Calculated properties

* SrBiAs2 [C2/m]: DFT-r2SCAN average volume per atom 28.9 Å3/atom
* Tl2SiF6 [Fm-3m]: DFT-PBEsol average volume per atom 16.5 Å3/atom
* V2O5 [P1]: DFT-r2SCAN average volume per atom 12.8 Å3/atom; vs expt.: V2O5 (Pmmn): volume 12.65 Å³/atom (diffraction)
* ScZnAsO [R-3m]: HSE06+D3 average volume per atom 15.0 Å3/atom
* NbW2 [I4/mmm]: DFT (LDA) average volume per atom 15.8 Å3/atom
* CaGa [Cmcm]: BLYP average volume per atom 27.2 Å3/atom
* CoICl [Cc]: r2SCAN+U average volume per atom 34.0 Å3/atom
* Cr3Si [Pm-3n]: DFT-r2SCAN average volume per atom 11.5 Å3/atom; vs expt.: volume 11.81 Å³/atom (diffraction)
* LiOH·H2O [Cm]: r2SCAN+D4 average volume per atom 7.5 Å3/atom; vs expt.: LiH3O2 (C2/m): volume 7.59 Å³/atom (diffraction)
* Na4IBr3 [Pm-3m]: DFT-PBEsol average volume per atom 28.0 Å3/atom
* LiI [P63mc]: PET-OMat-S (machine-learned potential) average volume per atom 33.4 Å3/atom; vs expt.: LiI (Fm-3m): volume 27.00 Å³/atom (diffraction)
* La2Fe8Ni9 [R-3m]: DFT-r2SCAN average volume per atom 13.7 Å3/atom